Computed values

HSEsol gives tetrahydroxydiborane (H4B2O4) (space group P2_1/c, no. 14) a cell volume per atom of 9.5 Å³ per atom. Experiment gives H4B2O4 (P21/c) a volume of 8.98 Å³/atom (273 K, diffraction).
r2SCAN meta-GGA predicts that YLa2Ga3 (space group P4/mmm, no. 123) has an electronic DOS in a window of about ±0.2 eV centered on the Fermi energy of 0.449 states/eV per atom.
r2SCAN meta-GGA predicts that NaCa4B3N6 (space group Im-3m, no. 229) has a modulus of elasticity in shear of 51 GPa and a modulus of elasticity of 130 GPa.
r2SCAN meta-GGA gives SrAl2P2 (space group P6_3/mmc, no. 194) (temp. 600 K) an a-axis κph within one 100 nm crystallite of 4.5 W/(m K), an intragrain lattice thermal conductivity along b for a grain size of 100 nm of 4.5 W/(m K) and a phonon thermal conductivity in the c direction inside one 100 nm grain of 2.2 W/(m K).
r2SCAN+U predicts that half-doped lanthanum strontium manganite (SrLaMn2O6) (space group I-42m, no. 121) has a 5d orbital population per La atom (occupied states) of 1.1, a DOS-weighted average of E − EF over occupied La 5d states of -3.86 eV, a 4f orbital population per La atom (occupied states) of 0.2, a DOS-weighted average of E − EF over occupied La 4f states of -2.92 eV, a 3d orbital population per Mn atom (occupied states) of 4.8 and a DOS-weighted average of E − EF over occupied Mn 3d states of -4.48 eV.
r2SCAN with HSE06 band edges gives a Si vacancy in orthorhombic barium metasilicate (growth conditions giving the lowest defect formation energy) a defect formation energy of the -4 charge state for EF at the valence band edge of 18.49 eV.
DFT (PBEsol) predicts that Sr2ZnTe2F2 (space group P-4m2, no. 115) has a minimum optical phonon frequency ω_min at the Γ point (imaginary modes negative) of 61.42 1/cm.
r2SCAN meta-GGA gives LaRu2B2 (space group I4/mmm, no. 139) a reflectance at 450 nm of 39 %, a reflectance at 550 nm of 41 %, a reflectance at 633 nm of 42 % and a reflectance at 650 nm of 42 %.
r2SCAN meta-GGA predicts that PdCuSn2 (space group P21/m) has an abs. cross section per particle volume (small sphere in water, 400–700 nm) of 14 μm²/μm³ and an abs. cross section per particle volume (small sphere in water, 700–1350 nm) of 2.7 μm²/μm³.
r2SCAN meta-GGA gives Ti7Te (space group Fm-3m) a density ρ of 5.51 g/cm^3, a ΔE vs. competing phases of 95 meV atom⁻¹, an energy of cohesion of 4.51 eV/atom and a total DOS at the Fermi energy of 1.19 per eV per atom.
r2SCAN meta-GGA gives Zr3NiPd2Zn3 (space group P-62m, no. 189) a ρλ product along the least favorable axis of 19.1 ×10⁻¹⁶ Ω m².
r2SCAN+U predicts that Sr3V(BO3)3 (space group R-3, no. 148) has a conduction-band effective mass of 11.00 m_e.